Calculated properties

r2SCAN+rVV10 gives C10H14CoN4O8 (P-1) an enthalpy of formation of -0.6 eV/atom.
r²SCAN gives triclinic Bi6RuO12 (P-1, triclinic) an avg. on-site spring constant k of Bi of 183 N/m, an avg. on-site spring constant k of Ru of 501 N/m and an avg. on-site spring constant k of O of 127 N/m.
HSE06 predicts that monoclinic CsKSn2O3 (C2, monoclinic) (remark: without LO-TO splitting) has an ω_max(Γ) of 671 1/cm.
r²SCAN predicts that TaNbCo6 (Pmm2) has a magnetic moment per atom of 0.0 μ_B/atom.
PBEsol gives orthorhombic Sn5Pb3Si2 (Imm2, orthorhombic) (-4.5% (010) biaxial strain) (remark: doubtful) an elastic strain energy of 26.83 meV atom⁻¹.
r²SCAN predicts that the tetragonal TlHBr2 (100) surface (I4/mcm, tetragonal) (14.7 Å slab) has a specific surface energy of 0.1 J/m².
r2SCAN+rVV10 gives monoclinic ScGa2Cl5 (C2/c, monoclinic) a shortest Sc–Cl bond length of 2.45 Å and a shortest Ga–Cl bond length of 2.69 Å.
r2SCAN with spin–orbit coupling predicts that p-type conduction in monoclinic BiSb7Te12 (C2/m, monoclinic) (remark: The undoped crystal's own electrons and holes change the coefficient by 10 μV/K or more up to 10¹⁸ per cm³ at 300 K, up to 10¹⁹ at 600 K and up to 10²⁰ at 900 K, and the second set's often at heavier doping and lower temperature too. Those values hang on the gap, and on giving electrons and holes the same relaxation time. r2SCAN usually makes a gap too narrow. In the DFT code and without spin-orbit coupling, HSE06 gives these bands a gap of 0.48 eV) has a thermopower at 900 K for a doping level of 1e+18 cm⁻³ of 49 uV/K, a thermopower at 900 K for a doping level of 1e+19 cm⁻³ of 77 uV/K, a thermopower at 900 K for a doping level of 1e+20 cm⁻³ of 180 uV/K and a thermopower at 900 K for a doping level of 1e+21 cm⁻³ of 73 uV/K.
PET-OMAD-S (machine-learned potential) gives cubic antiperovskite Ca3NBi (at p = 2 GPa) an atomic volume of 22 Å³/atom. In experiments on Ca3NBi (Pm-3m) at ambient pressure, the volume is 23.36 Å³/atom (diffraction).
r²SCAN predicts that half-Heusler TaRhSn has a CBM effective mass of 0.30 m₀.
r²SCAN gives monoclinic VWP4 (Cm, monoclinic) a stiffness matrix element C11 of 380 GPa, a stiffness matrix element C12 of 57.2 GPa, a stiffness matrix element C13 of 101 GPa, a stiffness matrix element C22 of 291 GPa, a stiffness matrix element C23 of 113 GPa and a stiffness matrix element C33 of 330 GPa.
r2SCAN+rVV10 gives K3CeBi2Te6 (C2/m) a calculated VBM–CBM gap of 1.1 eV.
r2SCAN+U gives orthorhombic Li2PuO4 (Pnma, orthorhombic) a Pu magnetic moment of 1.90 μ_B.
r2SCAN+rVV10 predicts that monoclinic RuAsTe (P21/c, monoclinic) has a density of 8.52 g/cm³, a signed distance to the hull of all other phases (positive above) of -50 meV atom⁻¹ and a cohesive energy of 4.56 eV/atom. In the lab, it shows a density of 8.58 g/cm³ (arsenopyrite type, 298 K, X-ray density).
r2SCAN+rVV10 predicts that monoclinic RhPoCl (C2/m, monoclinic) has an effective mass of electrons along the crystallographic b axis of 0.33 m₀, an electron effective mass at 15° from the normal to the ab plane of 0.49 m₀ and an electron effective mass at 15° from the a axis of 0.71 m₀.
r²SCAN gives the orthorhombic Ho2AlSi2 (011) surface (Immm, orthorhombic) (top layer HoSi, then Al) a work function Φ of 3.5 eV.